HSE06 predicts that a nitrogen substitutional on oxygen in YSc$_3$O$_6$ (No. 11) (Wyckoff position 2e at (0.92, 0.25, 0.59)) (remark: further charges may be stable) has a (+2/+3) defect level above the top of the valence band of 0.26 eV, a (+2/+3) defect level below the bottom of the conduction band of 4.01 eV, a (+1/+2) defect level above the top of the valence band of 1.00 eV, a (+1/+2) defect level below the bottom of the conduction band of 3.27 eV, a (-1/+1) defect level above the top of the valence band of 1.87 eV and a (-1/+1) defect level below the bottom of the conduction band of 2.40 eV.

r²SCAN predicts that NiZn$_2$Al (No. 194) has a CIELAB lightness of 74, an a* of 3, a CIELAB b* of -9 and a CIE 1976 a,b chroma of 10.

r²SCAN gives Ca$_3$Pd$_2$Ge$_3$ (No. 63) an unscreened free-carrier plasma energy ħω_p of 3.36 eV, a lowest principal unscreened plasma frequency of 2.56 eV, a lowest bulk plasmon energy of 13.74 eV, a solar absorptance of an opaque sample of 47 %, a visible transmittance T$_{vis}$ at a film thickness of 10 nm of 34 % and a width of the photon-energy range with hyperbolic dispersion of 0.00 eV.

r²SCAN predicts that antiperovskite Co3SnC (Pm-3m) has a modulus of rigidity (G) of 104 GPa and a Young's modulus of 271 GPa.

r²SCAN predicts that Th$_2$ScAl$_3$ (No. 194) has a D(E$_F$) with spin-orbit interaction of 0.45 per eV per atom.

r²SCAN predicts that the (001) surface plane of BaGe$_2$ (No. 62) (outermost layer Ba, subsurface 2 Ge, from the bulk band edges) has a surface electron affinity of 2.13 eV.

r²SCAN gives Sc$_2$ZnAl$_2$ (No. 12) a mean Bader effective charge Q$_B$ of Sc of 1.42 e, a mean Bader effective charge Q$_B$ of Zn of -1.74 e and a mean Bader effective charge Q$_B$ of Al of -0.55 e.

r2SCAN+U predicts that NaLi$_2$PuCl$_8$ (No. 2) has an abs(C$_Q$) for Li of 0.121 MHz and a highest ν$_{NQR}$(Li) of 0.068 MHz.

HSE06 predicts that Cu$_3$N (No. 221) (+1.5% strain applied along the [111] axis) has a calculated direct band gap of 1.658 eV, an E(ε) − E(0) of 0.618 meV per atom and an applied uniaxial stress (σ > 0 for tension) of 0.959 GPa. Measurements on Cu3N (cubic anti-ReO3, Pm-3m) find a smallest direct gap of 1.68 eV (film, 300 K, FTIR transmission and reflection).

r²SCAN gives PdAuGa$_2$ (No. 12) an interband contribution to ε$_2$ at 0.5 eV of 52, an interband contribution to ε$_2$ at 0.75 eV of 28, an interband contribution to ε$_2$ at 1 eV of 14, an interband contribution to ε$_2$ at 1.25 eV of 11, an interband contribution to ε$_2$ at 1.5 eV of 9.9 and an interband contribution to ε$_2$ at 2 eV of 9.1.

r²SCAN gives AgAlSi3O8 (P-1) a valence band edge slope dE_v/dT at 300 K with fixed lattice parameters of 1.08 meV/K, a zero-point renormalization of the valence band maximum at fixed lattice parameters of 572 meV and a fixed-lattice ΔE$_{VBM}$(300 K) of 810 meV.

r2SCAN+rVV10 predicts that ZrCu2Zn (Fm-3m) has an enthalpy of formation of -0.25 eV per atom.

HSE06 gives cubic BaZrO$_3$ (No. 221) a volume per atom of 14.7 Å3/atom. As measured, it has a volume of 14.73 Å³/atom (diffraction).

HSE06 with spin–orbit coupling predicts that holes in ZrGe2O6 (C2/c) has a Seebeck coefficient α for a doping density of 1e+18/cm³ at 600 K of 785 uV/K, a Seebeck coefficient α for a doping density of 1e+19/cm³ at 600 K of 587 uV/K, a Seebeck coefficient α for a doping density of 1e+20/cm³ at 600 K of 389 uV/K and a Seebeck coefficient α for a doping density of 1e+21/cm³ at 600 K of 196 uV/K.

r²SCAN predicts that NaAlSi3O8 (P-1) has an enthalpy of formation of -3.01 eV per atom. In experiments on NaAlSi3O8 (P-1), the formation enthalpy is -3935.1 kJ/mol, or -3.1373 eV/atom (low albite, 298 K, from the elements, adjusted for consistency with phase equilibria).

r2SCAN+rVV10 gives R-3m BaTiF6(01-12) on F-43m CdS(110) a work of separation per unit area of 0.36 J/m2, a minimum interfacial distance of 2.30 angstrom and an interfacial dipole of -0.41 eV.

r²SCAN predicts that antiperovskite Cr$_3$GaN (No. 221) has an enthalpy of formation of -0.09 eV per atom.

r²SCAN predicts that Ti2SbS (R3m) has a volume per atom of 17.8 Å3/atom.

r²SCAN predicts that Pd$_5$AuP$_2$ (No. 71) has a closest Pd–P contact distance of 2.31 angstrom and a closest Pd–Au contact distance of 2.89 angstrom.

r2SCAN+rVV10 gives the TiSi$_2$(001) (Fddd)/cubic InP(110) interface a minimum interfacial distance of 2.21 angstrom and an interfacial dipole of -1.18 eV.

r²SCAN predicts that ZrRhAu (No. 194) has an intensity reflection coefficient at 450 nm of 55 %, an intensity reflection coefficient at 550 nm of 50 %, an intensity reflection coefficient at 633 nm of 50 % and an intensity reflection coefficient at 650 nm of 49 %.

r2SCAN+rVV10 gives the cubic ScAl$_3$(110)/tetragonal AlInAs$_2$(112) [zincblende (110)] interface a minimum interfacial distance of 2.64 angstrom and an interfacial dipole of -1.07 eV.

r2SCAN+U predicts that KPu2Cl6 (P-31m) has an occupation n_3p per Cl atom of 5.4 and a normalized first moment of the occupied Cl 3p projected density of states about the VBM of -5.15 eV.

r²SCAN gives the (010) surface plane of Cd$_4$OS$_3$ (No. 31) (outermost layer Cd$_2$S$_2$, subsurface CdO) a surface energy γ of 0.49 J/m2.

HSE06 predicts that cubic LaCuO$_3$ has a calculated band gap of 1.54 eV.

HSE06 gives CaMn$_2$(P$_2$O$_7$)$_2$ (No. 1) a max. abs. magnetic moment per Mn atom (within atomic spheres) of 3.33 μB.

r²SCAN gives SrIr$_2$Ge$_2$ (No. 139) an occupation n_5d per Ir atom of 8.2, a band center ε_5d − E$_F$ of occupied Ir states of -3.23 eV, an occupation n_4s per Ge atom of 1.5, a band center ε_4s − E$_F$ of occupied Ge states of -9.46 eV, an occupation n_4p per Ge atom of 3.0 and a band center ε_4p − E$_F$ of occupied Ge states of -4.05 eV.

r²SCAN predicts that FeCo$_4$ (No. 12) has an intensity reflection coefficient at 450 nm of 54 %, an intensity reflection coefficient at 550 nm of 51 %, an intensity reflection coefficient at 633 nm of 50 % and an intensity reflection coefficient at 650 nm of 51 %.

r²SCAN gives V$_3$NiAu (No. 107) a closest V–Ni contact distance of 2.47 angstrom, a minimum V–V interatomic distance of 2.56 angstrom and a closest Ni–Au contact distance of 2.69 angstrom.

HSE06 predicts that Mg$_2$ZrTiO$_6$ (No. 146) (2/2 SL) has an enthalpy of formation of -3.19 eV per atom.

r2SCAN with spin–orbit coupling predicts that SrAl$_2$H$_2$ (No. 164) (remark: The undoped crystal's own electrons and holes change the coefficient by 10 μV/K or more up to 10²⁰ per cm³ at 300 K, up to 10²⁰ at 600 K and up to 10²⁰ at 900 K, and the second set's often at heavier doping and lower temperature too. Those values, of which some even have their sign reversed, hang on the overlap, and on giving electrons and holes the same relaxation time. r2SCAN can close a real gap. HSE06 gives these bands no gap) has an intrinsic Seebeck coefficient at 300 K with DOS scattering of -7 uV/K, an intrinsic Seebeck coefficient at 600 K with DOS scattering of -4 uV/K and an intrinsic Seebeck coefficient at 900 K with DOS scattering of -6 uV/K.

MS0 gives Ga$_2$AlP$_2$As (No. 156) an electron effective mass m* of 0.38 mₑ.